Crystal & Symmetry & Case & Method & Remark & Result & experiment \\
\hline
Mg$_3$MoN$_4$ & Pmn2$_1$ & - & DFT-HSE06 & - & lattice thermal conductivity along the most conductive direction at room temperature from the Boltzmann transport equation with HSE06 41.66 W/mK & - \\
Pt$_3$Sn(111)/ML SnSe$_2$ contact & - & - & r²SCAN+rVV10 & - & W$_{ad}$ (unrelaxed) 1.464 J/m2; interfacial spacing 2.392 Å; contact work function 5.282 eV; vacuum level (VL) shift due to the added sheet -0.251 eV & - \\
Cr$_2$H$_6$In$_3$KO$_{14}$ & R$\bar{3}$m & - & r²SCAN shifted to the HSE06 gap & - & long-wavelength refractive index 1.86; ε$_∞$ 3.47; optical constant n at 589 nm 1.92; long-wavelength Δn 0.037; optical birefringence at 589 nm 0.042; constringence 20 & - \\
H$_2$O$_2$SSc$_2$Se & Pm & - & DFT-PBEsol & - & Θ$_D$ (elastic) 345.1 K & - \\
Ag$_3$Sn & Pmm2 & - & DFT-r2SCAN & - & occupation n_4d per Ag atom 9.8; Ag 4d-band center vs. E$_F$ (occupied states) -5.00 eV; occupation n_5s per Sn atom 1.6; Sn 5s-band center vs. E$_F$ (occupied states) -7.41 eV; occupation n_5p per Sn atom 3.0; Sn 5p-band center vs. E$_F$ (occupied states) -3.62 eV & - \\
CuDySb$_2$ & P4/nmm & - & DFT-r2SCAN & - & mean Bader effective charge Q$_B$ of Dy 1.59 e; mean Bader effective charge Q$_B$ of Cu -0.10 e; mean Bader effective charge Q$_B$ of Sb -0.74 e & - \\
TiPdCu & I4mm & - & DFT-r2SCAN & - & colour parameter L* 73; CIELAB a* 4; b* -4; CIELAB chroma C* 5 & - \\
Al$_2$CoFeMn$_2$Ni$_2$ & P$\bar{4}$m2 & - & PET-OMat-S (machine-learned potential) & without LO-TO splitting & top zone-centre optical mode 349 cm⁻¹ & - \\
stibioclaudetite (SbAsO3) & P21/c & N on O's site, site 4e at 0.35 0.64 0.45, in the growth that favours it most & r²SCAN+rVV10 with HSE06 band edges & further charges may be stable & formation energy with the Fermi level at midgap 2.30 eV & - \\
B$_3$Ge$_2$Mn$_8$ & Pmmn & - & DFT-r2SCAN & - & formation energy -0.26 eV atom⁻¹ & - \\
V5Mo4Rh & P4/mmm & (110) surface, 4.3 Å film & DFT-HSE06 & - & theoretical electronic band gap 0.00 eV & - \\
cation-ordered wurtzite N$_4$WZn$_3$ & - & - & derived from a search for surface states (r²SCAN) & may differ on a face or cut of like energy & fraction of the bulk semilocal band gap retained at the surface 94 % & - \\
BaLa$_2$O$_4$ & Fd$\bar{3}$m & mobile holes (h⁺) & r²SCAN + SOC & - & thermopower S with 1e+18 carriers/cm³ at 600 K 790 μV K⁻¹; thermopower S with 1e+19 carriers/cm³ at 600 K 591 μV K⁻¹; thermopower S with 1e+20 carriers/cm³ at 600 K 394 μV K⁻¹; thermopower S with 1e+21 carriers/cm³ at 600 K 202 μV K⁻¹ & - \\
Co$_{15}$Cr$_2$Sc$_2$ & R$\bar{3}$m & - & DFT-r2SCAN & - & ρλ along the worst axis 17.2 ×10⁻¹⁶ Ω m²; transport spin polarization P$_t$ 65 % & - \\
InLa$_2$Sb$_4$ & P$\bar{4}$m2 & wavelength: 555, thickness: 200 & DFT-PBEsol & - & b* 0.0; CIE 1976 a,b chroma 3; α$_{sol}$ (flat surface) 47 %; light transmittance τ$_v$ of a layer of thickness 200 nm under daylight illumination 0.00 %; width of the photon-energy range with indefinite permittivity 0.00 eV; reflectance difference between polarizations at 555 nm 3 points & - \\
Cl$_2$Se$_2$Zr & - & F atom occupying a Cl lattice site (F$_\text{Cl}$) in a sheet, 25% F & DFT (LDA) & - & theoretical largest energy gap near the Fermi level 1.409 eV; theoretical HOMO-LUMO energy gap ΔE$_{HL}$ 1.409 eV & - \\
AsTi$_2$ & I4/mmm & - & DFT-HSE06 & - & theoretical electronic band gap 0.00 eV & - \\
HfNbSe$_2$Te$_2$ & P$\bar{3}$m1 & - & HSE06+D3(BJ) & - & formation energy -0.87 eV atom⁻¹ & - \\
Tl4HgU3O12 & Im-3m & - & DFT-r2SCAN & - & Tl-site V$_{zz}$ 3.45 ×10²¹ V/m²; Tl-site field-gradient asymmetry parameter 0.00; Hg-site V$_{zz}$ 0.00 ×10²¹ V/m²; U-site V$_{zz}$ 33.7 ×10²¹ V/m²; U-site field-gradient asymmetry parameter 0.00 & - \\
Au$_3$CaGa$_4$ & P4/mmm & - & DFT-r2SCAN & - & unscreened Drude plasma energy 6.50 eV; minimum unscreened plasma energy over polarizations 5.21 eV; lowest volume plasmon energy E$_p$ 12.38 eV; −Re(ε)/Im(ε) at a wavelength of 633 nm 0.74; solar absorptance of an opaque sample 27 %; visible transmittance T$_{vis}$ at a film thickness of 10 nm 26 % & - \\
MnGe2Se4 & R-3m & - & r²SCAN+rVV10 & - & average on-site harmonic force constant for manganese 114 N/m; average on-site harmonic force constant for germanium 94 N/m; average on-site harmonic force constant for selenium 92 N/m & - \\
non-crystalline Ge$_{0.31}$Se$_{0.46}$S$_{0.23}$ & - & - & r²SCAN+rVV10 & a learned potential made the glass & electronic contribution to the dielectric constant 5.39; zero-frequency dielectric constant 7.32 & - \\
BaHfO$_6$Sc$_2$ & R3 & - & DFT-PBEsol & - & ε$_∞$ (isotropic average) 4.682; polarization-averaged long-wavelength refractive index 2.164; refractive index difference n$_e$ − n$_o$ -0.067 & - \\
PtS & P42/mmc & +1.5% shear strain between [110] and [001] & DFT-r2SCAN & - & lowest Γ-point phonon frequency excluding acoustic modes (imaginary reported as negative) 108.0 cm⁻¹ & - \\
TiBr$_2$ (titanium(II) bromide) & P6$_3$/mmc & - & optB86b-vdW & - & ρ$_{calc}$ 5.08 g/cc; E$_{hull}$ (compound itself excluded from the hull) 20 meV/atom & TiBr2 (CdI2 type, P-3m1): density = 4.66 g/cm³ (X-ray diffraction) \\
MoNi$_4$Pt$_3$ & I4/mmm & - & DFT-r2SCAN & - & ε$_2$ at 3 eV excluding the intraband (Drude) term 16; ε$_2$ at 5 eV excluding the intraband (Drude) term 5.4 & - \\
C$_{14}$H$_8$S$_2$ & P2$_1$/c & - & HSE06+D3 & - & theoretical electronic band gap 3.48 eV & optical gap = 3.25 eV (powder, absorption edge in diffuse reflectance) \\
rhombohedral NaLuS$_2$(0001)/hexagonal BN(0001) & - & - & r²SCAN+rVV10 with HSE06 band edges & - & barrier height for holes going from NaLuS$_2$ to BN 3.21 eV; barrier height for electrons going from BN to NaLuS$_2$ 0.938 eV & - \\
As$_4$CdGa$_4$Se & R3m & mobile holes (h⁺) & HSE06 + SOC & - & thermopower S with 1e+18 carriers/cm³ at 600 K 508 μV K⁻¹; thermopower S with 1e+19 carriers/cm³ at 600 K 316 μV K⁻¹; thermopower S with 1e+20 carriers/cm³ at 600 K 158 μV K⁻¹; thermopower S with 1e+21 carriers/cm³ at 600 K 71 μV K⁻¹ & - \\
Au$_7$Ni & Fm$\bar{3}$m & - & DFT-HSE06 & doubtful: it includes the strain energy of another functional's geometry & formation energy 0.08 eV atom⁻¹ & - \\
C$_6$H$_3$N$_2$SBr & P$\bar{1}$ & N vacancy (V$_\text{N}$), site 2i at 0.31 0.73 0.94, in equilibrium with the phases into which the crystal would decompose & r²SCAN+rVV10 with HSE06 band edges & - & formation energy with the Fermi level at midgap 2.33 eV & - \\
C$_2$HfTa & P4/mmm & - & DFT-r2SCAN & - & modulus of the tantalum nuclear quadrupole coupling e²Qq/h 577 MHz; Ta NQR frequency ν$_{NQR}$ (highest line) 124 MHz & - \\